| Formula | Method | Longitudinal sound velocity [km/s] | Transverse elastic wave velocity [km/s] | T_Debye [K] | experiment |
|---|---|---|---|---|---|
| marcasite-type ruthenium diantimonide | LAK | 4.96 | 3.03 | 349 | Debye temperature = 359 K (single crystal, calorimetric, specific heat) |
| full-Heusler LiPd₂Ge | PBE+D3 | 4.58 | 2.00 | 266 | Debye temperature = 244 K (from the heat capacity's T³ term, on a polycrystal) |
| body-centered cubic vanadium metal | vdW-DF2 | 5.71 | 1.88 | 250 | longitudinal speed of sound = 6023 m/s (293 K), transverse speed of sound = 2.774 km/s (293 K), Debye temperature = 399.19 K (cubic, 0 K, from elastic constants) |